Simulation summary

PuLiCsBr6 in P-31c, no. 163 | r2SCAN+rVV10 shifted to the HSE06 gap | refractive index at 589 nm (across c): 1.91 | refractive index at 589 nm (along c): 1.83
RhZnCa2O6 in C2/m, no. 12 | r2SCAN shifted to the HSE06 gap | refractive index at 589 nm (at 24° from b): 2.17 | refractive index at 589 nm (at 45° from a): 2.56 | refractive index at 589 nm (at 14° from c): 2.76
C16H21AlClN in P-1 | r2SCAN+rVV10 shifted to the HSE06 gap | refractive index at 589 nm (at 52° from c): 1.64 | refractive index at 589 nm (at 35° from b): 1.78 | refractive index at 589 nm (at 38° from c): 1.81
orthorhombic Ga2Se3 | r2SCAN+rVV10 shifted to the HSE06 gap | refractive index at 589 nm (along a): 2.82 | refractive index at 589 nm (along b): 2.86 | refractive index at 589 nm (along c): 2.90 [observed: Ga2Se3 (F-43m): refractive index 2.7 (Wemple-DiDomenico fit to the index from reflectance below the gap)]